DFT results

paraelectric TaLiO3 / PBEsol+U / computed VBM–CBM gap: 3.23 eV [measured: TaLiO3 (R3c): band gap 4.7 eV]
Pb2NbO8Se2Cl in No. 4 / B3LYP (remark: it relaxed far from the starting structure) / computed VBM–CBM gap: 4.03 eV [measured: Pb2NbO8Se2Cl (monoclinic): band gap 3.67 eV]
ZrMg2O4 in No. 55 / GGA-PBEsol / computed VBM–CBM gap: 3.81 eV
Sc6P2SeS3 in No. 12 / HSE06 hybrid DFT / computed VBM–CBM gap: 0.00 eV
Al2Hf5 in No. 12, under an applied pressure of 6 GPa / DFT-LDA / computed VBM–CBM gap: 0.00 eV
Zn4MgO5 in No. 71, under biaxial strain of +2% in the (001) plane / LAK / computed VBM–CBM gap: 2.10 eV [measured: Zn0.8Mg0.2O (alloy, wurtzite, P63mc): optical gap 3.75 eV (film, 300 K, nominal composition, Mg fraction 0.1725 by EDX, Tauc plot of absorption)]
ZnAu3Ba3 in No. 12 / r²SCAN+rVV10 / computed VBM–CBM gap: 0.00 eV
CuNiTi4 in No. 123 / HSE06 hybrid DFT / computed VBM–CBM gap: 0.00 eV
GaZn2O2N in No. 36 / HSE06 hybrid DFT / computed VBM–CBM gap: 2.62 eV
InNa5O4 in No. 59, (010)-oriented surface, 7.6 Å thick film / GGA-PBEsol / computed VBM–CBM gap: 1.41 eV
Cr2BiSbO8 in No. 65 / HSE06 hybrid DFT / computed VBM–CBM gap: 1.90 eV
C4H10Cl2NOP in No. 14 / HSE06 hybrid DFT / computed VBM–CBM gap: 5.93 eV
Mn(SeO4)2 in C2/m / HSE06 hybrid DFT / computed VBM–CBM gap: 3.52 eV
Ir2CoSi4 in No. 12 / GGA-PBEsol / computed VBM–CBM gap: 0.00 eV
Ta3C2 in No. 127 / mBEEF / computed VBM–CBM gap: 0.00 eV
Fr3PbHg2F9 in P-3m1 / r2SCAN meta-GGA / computed VBM–CBM gap: 1.75 eV
cubic PdSe2, strained +3.6% in shear between [110] and [001] / HSE06 hybrid DFT / computed VBM–CBM gap: 0.00 eV [measured: unstrained PdSe2 (layered pentagonal, Pbca): band gap 0.49 eV (300 K, photoconductor spectral response)]
hexagonal Na3Sb in P63/mmc, on the r2SCAN+rVV10 structure / PBE0 / computed VBM–CBM gap: 1.60 eV [measured: band gap 1.1 eV (hexagonal, n-type photocathode)]
LiYbGaF6 in P-31c / HSE06 hybrid DFT / computed VBM–CBM gap: 1.86 eV
RuAsP in No. 31 / HSE06 hybrid DFT / computed VBM–CBM gap: 1.00 eV [measured: RuAsP (phase not stated): optical gap 0.8 eV (298 K, approximate, sintered powder, diffuse reflectance)]
SrBa2Br6 in No. 189 / LAK / computed VBM–CBM gap: 4.25 eV
Tl2LiRbTe2 in No. 26 / r²SCAN+rVV10 / computed VBM–CBM gap: 1.72 eV
MnIBr in No. 14 / HSE06 hybrid DFT / computed VBM–CBM gap: 3.58 eV
elpasolite Cs2KAlF6 in Fm-3m / LDA (VWN) / computed VBM–CBM gap: 6.73 eV
BiFrBr6 in No. 148, under biaxial strain of +1.5% in the (11-20) plane / HSE06 hybrid DFT / computed VBM–CBM gap: 1.22 eV
PbZrCaSrO6 in No. 146, +1.6% [1-100] uniaxial strain, lateral dimensions fixed / HSE06 hybrid DFT / computed VBM–CBM gap: 3.77 eV
PdRbAs in No. 12 / HSE06 hybrid DFT / computed VBM–CBM gap: 0.00 eV
SrCs2GeBr6 in No. 225 / HSE06 hybrid DFT / computed VBM–CBM gap: 4.03 eV
GeIBr in No. 164, superlattice, 2/2 stacking / r²SCAN50 / computed VBM–CBM gap: 4.92 eV
RuMg in No. 123 / r2SCAN meta-GGA / computed VBM–CBM gap: 0.00 eV
MgCaSrPAs in No. 36, under biaxial strain of +3.6% in the (100) plane, other dimensions fixed / DD-PBE0 / computed VBM–CBM gap: 1.81 eV
Sn2ZrCaO7 in No. 5 / HSE06 hybrid DFT / computed VBM–CBM gap: 4.56 eV